{"compound": "GaHMgYb", "space_group": "#129", "method": "PBE", "mean atomic volume [Å^3/atom]": 17.6}
{"compound": "RuTi", "space_group": "#221", "system": "lattice parameters set to ZrRu values", "method": "r2SCAN", "resistivity ρ at 300 K [μΩ·cm]": 12.4}
{"compound": "B2 ZrCo", "space_group": "Pm-3m", "measured": "volume = 16.29 Å³/atom (diffraction)", "method": "r2SCAN", "mean atomic volume [Å^3/atom]": 16.5}
{"compound": "GePS", "space_group": "Cmcm", "method": "r2SCAN", "total (electronic + ionic) dielectric constant": 9.5}
{"compound": "As3H5O10", "space_group": "#2", "method": "HSE06+D3", "computed Eg^dir [eV]": 5.69, "calculated density [g/cc]": 3.56, "E_compound − E_competing phases [meV/atom]": -11}
{"compound": "Br12Se2W3", "space_group": "#12", "method": "HSE06", "computed VBM–CBM gap [eV]": 1.11}
{"compound": "BaCuLi3Se3", "space_group": "#25", "method": "HSE06", "computed Eg^dir [eV]": 2.00}
{"compound": "hexagonal SZn", "measured": "volume = 19.81 Å³/atom (diffraction)", "method": "revPBE+D3(BJ)", "mean atomic volume [Å^3/atom]": 19.7}
{"compound": "Bi2GeTe4", "space_group": "#166", "system": "2D form, 2L", "method": "rev-vdW-DF2", "cleavage energy [J/m²]": 0.33}
{"compound": "BeF5Lu", "space_group": "#24", "method": "r2SCAN", "formation energy [eV atom⁻¹]": -3.97}
{"compound": "ZrTi2Tc2", "space_group": "I4/mmm", "method": "linear response in r2SCAN", "electron-phonon mass enhancement parameter λ at the r2SCAN level": 0.54}
{"compound": "BH4Li", "space_group": "#137", "method": "HSE06", "computed Eg^dir [eV]": 7.09}